HgLiCsS₂ (Cmme), lanthanum-for-mercury substitution (La_Hg), at the chemical potential limit most favorable to the defect; r2SCAN+rVV10 with HSE06 band edges; formation energy with Fermi level in mid gap 2.22 eV
Sr5MnFe4O10 (Fmmm); r2SCAN+U; hole mass (along b) 0.41 m_e; hole mass (along a) 7.3 m_e
La3CuSnSe7 (P63), La vacancy; DFT-HSE06 (remark: further charges may be stable); transition level above valence band (+1/-2) 0.59 eV; transition level below conduction band (+1/-2) 1.59 eV; transition level above valence band (-2/-3) 0.94 eV; transition level below conduction band (-2/-3) 1.24 eV
scheelite-type ZnSrF₄, hole-type charge carriers; HSE06 with spin–orbit coupling (remark: The holes are so heavy that they may hop rather than move in bands, which the calculation assumes); highest power factor over relaxation time (300 K) 7.8 ×10¹⁰ W/(m K² s); highest power factor over relaxation time (600 K) 12 ×10¹⁰ W/(m K² s); highest power factor over relaxation time (900 K) 13 ×10¹⁰ W/(m K² s)
AgBaNaGeSe₄ (I4̄), using the NaBaAgSnSe₄ cell parameters; HISS; calculated band gap 2.34 eV
MnY₂B₁₀ (Pbam); DFT-r2SCAN; electrons per atom (filled shells, Y 4d) 1.7; band centre from the Fermi level (filled shells, Y 4d) -4.26 eV; electrons per atom (filled shells, Mn 3d) 5.7; band centre from the Fermi level (filled shells, Mn 3d) -2.69 eV; electrons per atom (filled shells, B 2p) 2.5; band centre from the Fermi level (filled shells, B 2p) -5.15 eV
HgBi₄S₇ (Cm); DFT-HSE06; calculated least direct gap 1.50 eV; calculated band gap with spin-orbit coupling 0.81 eV; calculated least direct gap with spin-orbit coupling 0.83 eV
Na2ZnSn2S6 (Fdd2); r2SCAN0; calculated band gap 3.86 eV [experiment: band gap = 2.71 eV (orthorhombic)]
PtSTe(001) surface (P2₁/m), 13.4 Å slab; DFT-HSE06; density of states within about 0.2 eV of the Fermi level 0.197 states/eV per atom
NpLaTl₂Se₄ (P2/m); r2SCAN+rVV10; hole mass (along b) 0.30 m_e
CuPtPdSc (F4̄3m); DFT-r2SCAN; interband ε2 (0.5 eV) 108; interband ε2 (0.75 eV) 71; interband ε2 (1 eV) 24; interband ε2 (1.25 eV) 13; interband ε2 (1.5 eV) 14; interband ε2 (2 eV) 15
B31 nickel monosilicide; DFT-r2SCAN; resistivity at 300 K 9.0 μΩ cm [experiment: resistivity = 20.2 μΩ cm (293 K)]
Zn₆Nb₂Ti (P6/mmm); DFT-r2SCAN; resistivity times mean free path along worst axis 32.5 ×10⁻¹⁶ Ω m²; spin polarisation of current -4 %
Zr5Ge3 (P63/mcm); PET-MAD (a learned potential that was trained on r2SCAN), at its own relaxed structure and not DFT's; volume 19.9 Å³ per atom
CrDyTeO₆ (P3̄1c); r2SCAN+U (remark: without LO-TO splitting); highest zone-center phonon frequency 745 cm⁻¹
Zr₂As (Pnnm), spin polarization neglected; r2SCAN+rVV10; formation energy -1.07 eV per atom
Rh₂Ni₇La₃ (R3̄m); DFT-r2SCAN; states at the Fermi level per eV per atom of its element (La 5d) 0.36; states at the Fermi level per eV per atom of its element (La 4f) 0.044; states at the Fermi level per eV per atom of its element (Ni 3d) 0.53; states at the Fermi level per eV per atom of its element (Rh 4d) 1.03
Al₉MgSc₂ (P4/mmm); DFT-r2SCAN; quadrupole coupling size (Mg) 2.10 MHz; highest NQR line (Mg) 0.629 MHz
non-crystalline Al–Mg–O (28.6 at.% Al, 14.3 at.% Mg and 57.1 at.% O), silicon-for-aluminum substitution (Si_Al); DFT-HSE06 (remark: this method missed its lab check; a learned potential made the glass); standard deviation over sites of the vertical level above valence band (charge -1 to 0) 0.60 eV
SnGe₉ (P2₁), start: HSE06; G₀W₀@HSE06; least direct gap by G0W0 from HSE06 0.42 eV; excess of the least direct gap over the band gap by G0W0 from HSE06 0.00 eV [experiment: Ge0.9Sn0.1 (alloy, Fd-3m): smallest direct gap = 0.53 eV (film, 59 nm, 82 K, photovoltage spectroscopy)]
U₃LaCs₄Se₈ (R3̄m); r2SCAN+rVV10; site moments (La) 0.04 μB
CoFe (R3̄m), using the FePt cell parameters; DFT-PBEsol; orbital moment of the most magnetic element 0.078 μB
Au₂MgF₈ (C2/m); DFT-HSE06; calculated layer band gap 4.16 eV
tantalum diselenide (TaSe₂) (R3̄m); r2SCAN+rVV10; net magnetic moment 0.00 μB per atom